Simulation summary

According to r²SCAN, Ba<sub>2</sub>Ca(BO<sub>3</sub>)<sub>2</sub> (No. 12) has an elastic constant (C44) of 19.7 GPa, an elastic constant (C55) of 32.2 GPa, an elastic constant (C66) of 47.9 GPa, an elastic constant (C15) of 24.9 GPa, an elastic constant (C25) of -0.5 GPa and an elastic constant (C35) of 0.1 GPa.

At the r²SCAN level, B2 LaAg shows an elastic constant (C11) of 72.8 GPa, an elastic constant (C12) of 46.7 GPa and an elastic constant (C44) of 22.2 GPa. As measured, LaAg (Pm-3m) has a C11 of 60.3 GPa (270 K, elastic constant measurement), a C12 of 43.2 GPa (270 K, elastic constant measurement) and a C44 of 20.9 GPa (270 K, elastic constant measurement).

According to r²SCAN, La<sub>2</sub>AgAl (No. 123) has an elastic constant (C11) of 70.6 GPa, an elastic constant (C12) of 34.2 GPa, an elastic constant (C13) of 45.0 GPa, an elastic constant (C33) of 78.0 GPa, an elastic constant (C44) of 30.6 GPa and an elastic constant (C66) of 38.9 GPa.

At the r²SCAN level, CoAgAl<sub>2</sub> (No. 123) shows an elastic constant (C11) of 235 GPa, an elastic constant (C12) of 81.4 GPa, an elastic constant (C13) of 110 GPa, an elastic constant (C33) of 153 GPa, an elastic constant (C44) of 83.5 GPa and an elastic constant (C66) of 94.3 GPa.

At the r²SCAN level, Ti<sub>4</sub>SnO<sub>10</sub> (No. 2) shows an elastic constant (C44) of 110 GPa, an elastic constant (C55) of 131 GPa, an elastic constant (C66) of 143 GPa, an elastic constant (C14) of 11.5 GPa, an elastic constant (C15) of -3.7 GPa and an elastic constant (C16) of -8.3 GPa.

According to r²SCAN, ZrMo (No. 74) has an elastic constant (C44) of 74.0 GPa, an elastic constant (C55) of 66.7 GPa and an elastic constant (C66) of 15.2 GPa.

At the r²SCAN level, ZrMoCr (No. 74) shows an elastic constant (C44) of 53.9 GPa, an elastic constant (C55) of 51.7 GPa and an elastic constant (C66) of 47.2 GPa.

At the r²SCAN level, warwickite-type MgGaO(BO<sub>3</sub>) shows an elastic constant (C44) of 59.7 GPa, an elastic constant (C55) of 110 GPa and an elastic constant (C66) of 47.1 GPa.

At the r²SCAN level, PbHoCuSe<sub>3</sub> (No. 62) shows an elastic constant (C11) of 98.5 GPa, an elastic constant (C12) of 24.0 GPa, an elastic constant (C13) of 34.5 GPa, an elastic constant (C22) of 112 GPa, an elastic constant (C23) of 37.1 GPa and an elastic constant (C33) of 75.6 GPa.

According to r²SCAN, Ca<sub>2</sub>ZnP<sub>2</sub> (No. 36) has an elastic constant (C11) of 141 GPa, an elastic constant (C12) of 37.2 GPa, an elastic constant (C13) of 33.0 GPa, an elastic constant (C22) of 100 GPa, an elastic constant (C23) of 40.4 GPa and an elastic constant (C33) of 78.4 GPa.

According to r²SCAN, LaRhSi<sub>2</sub> (No. 63) has an elastic constant (C11) of 178 GPa, an elastic constant (C12) of 83.6 GPa, an elastic constant (C13) of 76.9 GPa, an elastic constant (C22) of 215 GPa, an elastic constant (C23) of 97.1 GPa and an elastic constant (C33) of 183 GPa.

According to r²SCAN, Ca<sub>2</sub>Ni<sub>3</sub>PdGe<sub>4</sub> (No. 115) has an elastic constant (C11) of 160 GPa, an elastic constant (C12) of 47.8 GPa, an elastic constant (C13) of 96.7 GPa, an elastic constant (C33) of 155 GPa, an elastic constant (C44) of 53.4 GPa and an elastic constant (C66) of 27.4 GPa.

At the r2SCAN+rVV10 level, C<sub>9</sub>H<sub>6</sub>N<sub>6</sub> (No. 2) shows an elastic constant (C11) of 16.3 GPa, an elastic constant (C12) of 10.8 GPa, an elastic constant (C13) of 5.6 GPa, an elastic constant (C22) of 24.8 GPa, an elastic constant (C23) of 6.0 GPa and an elastic constant (C33) of 38.0 GPa.

At the r2SCAN+U level, CoV<sub>5</sub>O<sub>12</sub> (No. 1) shows an elastic constant (C45) of -3.5 GPa, an elastic constant (C46) of -4.8 GPa and an elastic constant (C56) of -0.6 GPa.

According to r²SCAN, Pd2 S4 U1 (I41/a, no. 88) has an elastic constant (C16) of 17.3 GPa.

According to r²SCAN, ZrCoRuIn (No. 216) has an elastic constant (C11) of 252 GPa, an elastic constant (C12) of 105 GPa and an elastic constant (C44) of 93.7 GPa.